DFT results

r2SCAN+rVV10 gives C10H7F3O3 (space group P-1) a gap slope with pressure of -106 meV/GPa, a theoretical gap slope with log volume of 1.35 eV, a theoretical least direct gap slope with log volume of 1.33 eV and a hydrostatic bulk modulus of 12.7 GPa. DFT-r2SCAN gives SrCaNF (space group R3m, rhombohedral) a gap slope with pressure of 54.9 meV/GPa, a theoretical gap slope with log volume of -3.44 eV, a theoretical least direct gap slope with log volume of -3.61 eV and a hydrostatic bulk modulus of 62.7 GPa. r2SCAN+U predicts that Sr2CoGaO5 (space group Cmc21, orthorhombic) has a gap slope with pressure of -3.0 meV/GPa, a theoretical gap slope with log volume of 0.31 eV, a theoretical least direct gap slope with log volume of 0.44 eV, a log moment slope with log volume of 0.02 and a hydrostatic bulk modulus of 105 GPa. r2SCAN+rVV10 predicts that SbS2 (space group C2/m) has a gap slope with pressure of -118 meV/GPa, a theoretical gap slope with log volume of 3.82 eV, a theoretical least direct gap slope with log volume of 3.80 eV and a hydrostatic bulk modulus of 32.3 GPa. DFT-r2SCAN gives 2-MnP4 (space group P-1) a gap slope with pressure of 10.2 meV/GPa, a theoretical gap slope with log volume of -1.45 eV, a theoretical least direct gap slope with log volume of -1.45 eV and a hydrostatic bulk modulus of 142 GPa. DFT-r2SCAN gives Ca2(O2)F2 (space group C2/m) a gap slope with pressure of 34.6 meV/GPa, a theoretical gap slope with log volume of -3.26 eV, a theoretical least direct gap slope with log volume of -2.79 eV and a hydrostatic bulk modulus of 94.3 GPa. DFT-r2SCAN predicts that Ho2O2S (space group P-3m1, trigonal) (remark: 4f levels left out) has a gap slope with pressure of 17.3 meV/GPa, a theoretical gap slope with log volume of -2.33 eV, a theoretical least direct gap slope with log volume of -3.38 eV and a hydrostatic bulk modulus of 134 GPa. r2SCAN+rVV10 gives Ca(H2PO2)2 (space group C2/c, monoclinic) a gap slope with pressure of -210 meV/GPa, a theoretical gap slope with log volume of 4.14 eV, a theoretical least direct gap slope with log volume of 4.30 eV and a hydrostatic bulk modulus of 19.7 GPa. r2SCAN+rVV10 gives Ag2MnSiSe4 (space group I-42m, tetragonal) a gap slope with pressure of 41.6 meV/GPa, a theoretical gap slope with log volume of -2.43 eV, a theoretical least direct gap slope with log volume of -1.91 eV, a log moment slope with log volume of 0.09 and a hydrostatic bulk modulus of 58.3 GPa. When Sb2Se3 (Pnma) is measured, the pressure slope of the gap is -140 meV/GPa and the bulk modulus is 32.7 GPa (powder, pressure-volume equation of state). r2SCAN+rVV10 gives Sb2Se3 (space group P21/m, monoclinic) a gap slope with pressure of -14.4 meV/GPa, a theoretical gap slope with log volume of 0.35 eV, a theoretical least direct gap slope with log volume of -1.63 eV and a hydrostatic bulk modulus of 23.9 GPa. r2SCAN+rVV10 predicts that C8H10Br2Cl4N6O2Pd (space group P-1, triclinic) has a gap slope with pressure of 7.5 meV/GPa, a theoretical gap slope with log volume of -0.11 eV, a theoretical least direct gap slope with log volume of -0.17 eV and a hydrostatic bulk modulus of 14.7 GPa. r2SCAN+rVV10 gives Si2O3Cl2 (space group R-3, rhombohedral) a gap slope with pressure of -66.3 meV/GPa, a theoretical gap slope with log volume of 0.66 eV, a theoretical least direct gap slope with log volume of 0.66 eV and a hydrostatic bulk modulus of 9.9 GPa. r2SCAN+rVV10 gives NiN2S2 (space group C2/m, monoclinic) a gap slope with pressure of -21.9 meV/GPa, a theoretical gap slope with log volume of 0.27 eV, a theoretical least direct gap slope with log volume of -0.16 eV and a hydrostatic bulk modulus of 12.2 GPa. r2SCAN+rVV10 predicts that Ga2TeS4 (space group I4/m, tetragonal) has a gap slope with pressure of -8.1 meV/GPa, a theoretical gap slope with log volume of 0.21 eV, a theoretical least direct gap slope with log volume of 1.31 eV and a hydrostatic bulk modulus of 26.5 GPa. r2SCAN+rVV10 gives Cs2ReO3Cl3 (space group Pnma, orthorhombic) a gap slope with pressure of -28.1 meV/GPa, a theoretical gap slope with log volume of 0.53 eV, a theoretical least direct gap slope with log volume of 0.53 eV and a hydrostatic bulk modulus of 18.7 GPa. DFT-r2SCAN predicts that Ca2AgRh3O8 (space group R3m) has a gap slope with pressure of -7.6 meV/GPa, a theoretical gap slope with log volume of 1.07 eV, a theoretical least direct gap slope with log volume of 0.67 eV, a log moment slope with log volume of 3.12 and a hydrostatic bulk modulus of 140 GPa. DFT-r2SCAN predicts that Ag2TiSiO5 (space group P4/nmm) has a gap slope with pressure of 16.5 meV/GPa, a theoretical gap slope with log volume of -2.05 eV, a theoretical least direct gap slope with log volume of -2.05 eV and a hydrostatic bulk modulus of 124 GPa. r2SCAN+rVV10 predicts that Sr2CaP2 (space group Cmc21, orthorhombic) has a gap slope with pressure of -24.7 meV/GPa, a theoretical gap slope with log volume of 1.00 eV, a theoretical least direct gap slope with log volume of 1.00 eV and a hydrostatic bulk modulus of 40.6 GPa. DFT-r2SCAN gives Hg3(AsO4)Cl (space group P213, cubic) a gap slope with pressure of 40.1 meV/GPa, a theoretical gap slope with log volume of -2.44 eV, a theoretical least direct gap slope with log volume of -2.64 eV and a hydrostatic bulk modulus of 60.8 GPa. r2SCAN+rVV10 predicts that (H3O)Br·H2O (space group P21/c, monoclinic) has a gap slope with pressure of 132 meV/GPa, a theoretical gap slope with log volume of -2.15 eV, a theoretical least direct gap slope with log volume of -2.15 eV and a hydrostatic bulk modulus of 16.3 GPa. r2SCAN+U predicts that Fe2Sn(PO4)3 (space group R-3c) has a gap slope with pressure of 4.4 meV/GPa, a theoretical gap slope with log volume of -0.59 eV, a theoretical least direct gap slope with log volume of -0.79 eV, a log moment slope with log volume of 0.14 and a hydrostatic bulk modulus of 134 GPa. DFT-r2SCAN gives Gd2H4S (space group R-3m, rhombohedral) a gap slope with pressure of -5.9 meV/GPa, a theoretical gap slope with log volume of 0.52 eV, a theoretical least direct gap slope with log volume of 0.29 eV, a log moment slope with log volume of 0.01 and a hydrostatic bulk modulus of 87.5 GPa. r2SCAN+U+rVV10 gives C4H10CoKN2O7 (space group P2/c, monoclinic) a gap slope with pressure of -11.3 meV/GPa, a theoretical gap slope with log volume of 0.25 eV, a theoretical least direct gap slope with log volume of 0.25 eV and a hydrostatic bulk modulus of 22.3 GPa. r2SCAN+rVV10 predicts that C2H5N4Cl (space group P21) has a gap slope with pressure of 0.4 meV/GPa, a theoretical gap slope with log volume of -0.01 eV, a theoretical least direct gap slope with log volume of -0.01 eV and a hydrostatic bulk modulus of 14.6 GPa. DFT-r2SCAN predicts that CaAgTeF (space group P4/nmm, tetragonal) has a gap slope with pressure of 65.2 meV/GPa, a theoretical gap slope with log volume of -3.78 eV, a theoretical least direct gap slope with log volume of -3.73 eV and a hydrostatic bulk modulus of 58.0 GPa. r2SCAN+rVV10 gives Ba2Sn3Sb6 (space group Pnma, orthorhombic) a gap slope with pressure of -26.0 meV/GPa, a theoretical gap slope with log volume of 0.84 eV, a theoretical least direct gap slope with log volume of -0.30 eV and a hydrostatic bulk modulus of 32.2 GPa. r2SCAN+U gives CrVO3 (space group P1, triclinic) a gap slope with pressure of -7.6 meV/GPa, a theoretical gap slope with log volume of 1.72 eV, a theoretical least direct gap slope with log volume of 1.71 eV, a log moment slope with log volume of 0.28 and a hydrostatic bulk modulus of 228 GPa. r2SCAN+U gives Cu2FeO4 (space group Imma, orthorhombic) a gap slope with pressure of -6.6 meV/GPa, a theoretical gap slope with log volume of 1.13 eV, a theoretical least direct gap slope with log volume of -0.63 eV, a log moment slope with log volume of 0.08 and a hydrostatic bulk modulus of 171 GPa. r2SCAN+rVV10 predicts that C9H11Cl2NO2 (space group C2/m, monoclinic) has a gap slope with pressure of -127 meV/GPa, a theoretical gap slope with log volume of 1.39 eV, a theoretical least direct gap slope with log volume of 1.15 eV and a hydrostatic bulk modulus of 10.9 GPa. DFT-r2SCAN predicts that RhAsP (space group P21/c) has a gap slope with pressure of 4.8 meV/GPa, a theoretical gap slope with log volume of -0.76 eV, a theoretical least direct gap slope with log volume of -0.34 eV and a hydrostatic bulk modulus of 160 GPa. r2SCAN+rVV10 predicts that Bi2MnSe4 (space group Fd-3m, cubic) has a gap slope with pressure of 8.3 meV/GPa, a theoretical gap slope with log volume of -0.46 eV, a theoretical least direct gap slope with log volume of -0.34 eV, a log moment slope with log volume of 0.16 and a hydrostatic bulk modulus of 55.7 GPa. DFT-r2SCAN predicts that Hf2Fe2CoRhAl2 (space group P-4m2, tetragonal) has a gap slope with pressure of 0.2 meV/GPa, a theoretical gap slope with log volume of -0.05 eV, a theoretical least direct gap slope with log volume of -0.09 eV and a hydrostatic bulk modulus of 196 GPa.